Calculated properties

According to HSE06, GaSb has a calculated smallest direct band-gap energy E_g,dir of 0.88 eV. In experiments on GaSb (F-43m), the band gap is 0.7 eV (zincblende, 300 K).
At the HSE06 level, Rb3IrO2 (#58) shows a calculated smallest direct band-gap energy E_g,dir of 2.69 eV.
According to HSE06, Na2MgZnBi2 (#72) has a calculated smallest direct band-gap energy E_g,dir of 0.47 eV and a calculated band gap with SOC of 0.00 eV.
At the HSE06 level, C8H9BrO2 (#62) shows a calculated smallest direct band-gap energy E_g,dir of 4.76 eV and a calculated band gap with SOC of 4.54 eV.